hybrid DFT (HSE06) run on spinel magnesium orthogermanate finished: electronic permittivity = 3.10, refractive index = 1.76, birefringence = 0.000, reflectance below the gap = 0.076, electronic polarisability = 6.89 Å³ per formula unit [observed: refractive index 1.769 (powder, at 589 nm, grain immersion in white light)]